Simulation summary

Formula & Symmetry & Case & Theory & Remark & Result & lab value \\
\hline
PdSr2F6 & Cmce & - & r2SCAN & - & phonon cut-off frequency ν_max 569 cm^-1; frequency of the uppermost LO branch as q → 0 569 cm^-1; mean phonon frequency 236 cm^-1; Debye temp. (from avg. phonon frequency) 452 K; width of the largest phonon bandgap 56 cm^-1; phonon zero-point energy E_ZP 43.8 meV per atom & - \\
ZnCaOS & Cmc2_1 & - & r2SCAN & signs depend on the cell's orientation & r33 -1.57 pm/V; r23 -0.63 pm/V; r51 0.61 pm/V; r13 0.60 pm/V; r42 -0.32 pm/V & - \\
Na4SiS4 & P-42_1c & - & r2SCAN & - & V_zz at the S nucleus 11.4 ×10²¹ V/m²; EFG asymmetry parameter η at the S site 0.20; absolute value of eQV_zz/h at the sulfur nucleus 19.1 MHz; highest S NQR frequency 9.62 MHz & - \\
SrY4Pt4 & C2/m & - & r2SCAN & - & mass per unit volume 8.802 g/cm³; ⟨d_NN⟩ 2.895 Å; unit-cell parameter a 10.31 Å; lattice constant b 3.815 Å; cell length c 12.08 Å; cell angle beta (conventional cell) 103.6 degrees & - \\
YZnSi & I41md & on the lattice of LaZnSi & r2SCAN & - & average DOS within approximately ±0.2 eV of the Fermi level 0.406 states/eV per atom; intraband plasma frequency ω_p (isotropic average) 3.918 eV; intraband plasma frequency ω_p (E ∥ ab) 3.962 eV; c-axis unscreened plasma energy 3.828 eV; (ρλ)_avg over directions 18.67 10⁻¹⁶ Ω m²; ρλ figure of merit for basal-plane transport 18.31 10⁻¹⁶ Ω m² & - \\
BePo & F-43m & - & HSE06+D3 & - & computed bandgap energy 2.1 eV & - \\
RuAlO4 & P2_1/c & - & r2SCAN & - & maximum integrated spin magnetization within an atomic sphere 1.41 μ_B; relative energy of the lowest-lying non-altermagnetic spin structure (lowest altermagnet taken as zero) -7.0 meV per magnetic atom & - \\
α-Bi2B8O15 & - & - & r2SCAN + SOC & - & SOC-induced valence-band spin splitting 0.00 meV; conduction band spin-splitting energy 12 meV & - \\
pentatantalum trisilicide (110) [I4/mcm]/lanthanum oxide (0001) [P-3m1] & - & - & r2SCAN+rVV10 & - & closest atomic contact across the interface 1.96 Å; interface dipole 1.42 eV & - \\
Mg5Se4S & Immm & H_i, defect formation energy minimized over growth conditions & r2SCAN with HSE06 band edges & - & ΔE_f(q = +1) with the Fermi energy at the VBM 0.59 eV; ΔE_f(q = -1) with the Fermi energy at the VBM 4.89 eV & - \\
CdHgC4N4S4 & I-4 & [100] axis strained uniaxially by +3% & SCAN0 & - & computed bandgap energy 4.4 eV & unstrained CdHgC4N4S4 (I-4): band gap = 3.27 eV \\
Al3PAs2 & P6_3mc & - & GFN1-xTB (tight binding) & - & mean atomic volume 22 Å3/atom & - \\